Simulation summary

DFT-r2SCAN run on KI5O12 (space group C2) finished: net magnetic moment μ = 0.0 Bohr magnetons per atom
DFT (LDA) run on bcc lithium finished: average volume per atom = 19 Å³/atom [experiment: volume 21.05 Å³/atom (20 K, diffraction)]
DFT-r2SCAN run on Gd3InC (space group Pm-3m) finished: mass per unit volume = 8.05 g cm⁻³, energy above the convex hull of competing phases = -108 meV atom⁻¹, E_coh = 4.97 eV atom⁻¹, DOS at the Fermi level = 0.06 per eV per atom
revPBE run on Ag (space group Fm-3m), +1.5% biaxial strain in the (001) plane finished: calculated band-gap energy = 0.0 eV [experiment: unstrained Ag (Fm-3m): band gap 0 eV (a metal, no gap)]
DFT-r2SCAN run on Sc3InN4 (space group Pm-3m) finished: Voigt–Reuss–Hill shear modulus = 143.9 GPa, E_VRH = 350.1 GPa, elastic stiffness constant C11 = 370.5 GPa, elastic stiffness constant C12 = 123.3 GPa, elastic stiffness constant C44 = 159.4 GPa
rev-vdW-DF2 run on 6R-PbI2 (space group R-3m) finished: formation enthalpy = -0.6 eV atom⁻¹ [experiment: PbI2 (trigonal, P-3m1): formation enthalpy -175.5 kJ/mol (298 K)]
DFT-HSE06 run on Mg2SnGeO6 (space group R3), neutral Sn vacancy (VSn), 40-atom cell finished: calculated widest DOS gap near the Fermi level EF = 2.281 eV, calculated electronic gap between occupied and empty levels = 0.000 eV, net spin magnetic moment per cell = 4 μ_B, maximum site-projected spin moment = 0.620 μ_B
vdW-DF run on CaNi2As2 (space group I4/mmm) finished: formation enthalpy = -0.6 eV atom⁻¹
DFT-r2SCAN run on Li2ZnSiO4 (space group I-42m) finished: average volume per atom = 10 Å³/atom
r2SCAN+rVV10 run on InTeI (space group P21/c) finished: formation enthalpy = -0.5 eV atom⁻¹
DFT-PBEsol run on NbTiCN (space group P3m1) finished: softest optical mode frequency at q = 0 (negative if unstable) = 137.0 cm^-1, phonon-limited basal-plane resistivity at 300 K = 37.46 uOhm cm, phonon contribution to the c-axis resistivity at 300 K = 34.42 uOhm cm, dimensionless electron–phonon coupling λel-ph = 0.532, electron mean free path at 300 K = 3.629 nm
DFT-r2SCAN run on RbCaBi (space group Pnma) finished: mass per unit volume = 4.64 g cm⁻³, energy above the convex hull of competing phases = 32 meV atom⁻¹, E_coh = 2.56 eV atom⁻¹
DFT-HSE06 run on Hf3As4P2S6 (space group C2/m) finished: calculated band-gap energy = 0.4 eV
DFT-r2SCAN run on Mg3Se8 (space group R-3) finished: lowest plasma energy Ep over electric-field directions = 1.93 eV, total solar absorptance of a smooth, flat surface = 76 %, luminous transmittance in daylight (200 nm film) = 15 %, reflectance at 633 nm = 19 %, localized surface plasmon resonance quality factor −ε1/ε2 at 633 nm = 0.00, reflectance difference between polarizations at 633 nm = 1 points
r2SCAN+rVV10 run on LuBiSe (space group P4/nmm) finished: mass per unit volume = 9.97 g cm⁻³, energy above the convex hull of competing phases = 161 meV atom⁻¹, E_coh = 4.49 eV atom⁻¹, DOS at the Fermi level = 0.07 per eV per atom
r2SCAN+rVV10 run on Lu2MgSe4 (space group Imma) finished: net magnetic moment μ = 0.0 Bohr magnetons per atom